Reported measurements

Experiments find that Y2O3 (Ia-3, Z = 16, diffraction) has a volume of the unit cell of 1190 Å³.

Experiment gives TbH6C6O9 (Pnnm, 88 atoms per cell, 150 K, diffraction) a volume of the unit cell of 884.7 Å³.

Experiments find that CuMgAs (Cu2Sb type, P4/nmm, 6 atoms per cell) has a volume of the unit cell of 97.7 Å³.

Experiment gives SmSF (P4/nmm, 6 atoms per cell, diffraction) a volume of the unit cell of 103.1 Å³.

Experiment gives FeH12C2N2Cl4 (Pccn, 84 atoms per cell, 105 K, diffraction) a volume of the unit cell of 979.8 Å³.

Experiment gives K2(VO)(P2O7) (P4bm, Z = 2) a volume of the unit cell of 371.3 Å³.

Experiments find that NpPd3 (AuCu3 type, Pm-3m, 4 atoms per cell) has a volume of the unit cell of 68.67 Å³.

Experiment gives Na2Ta4O11 (R-3c, hexagonal axes, 102 atoms per cell, 293 K, diffraction) a volume of the unit cell of 1216 Å³.

Experiment gives Lu3Al5O12 (Ia-3d, 160 atoms per cell, single crystal, undoped, X-ray diffraction) a volume of the unit cell of 1692 Å³.

Experiments find that EuB6 (CaB6 type, Pm-3m, 7 atoms per cell, single crystal, X-ray diffraction) has a volume of the unit cell of 73.4 Å³.

Experiment gives CdSiAs2 (I-42d, Z = 4, experimental value quoted from earlier work) a volume of the unit cell of 376.8 Å³.

Experiments find that Rb2Zn3P4O14 (P21, 46 atoms per cell, diffraction) has a volume of the unit cell of 686.8 Å³.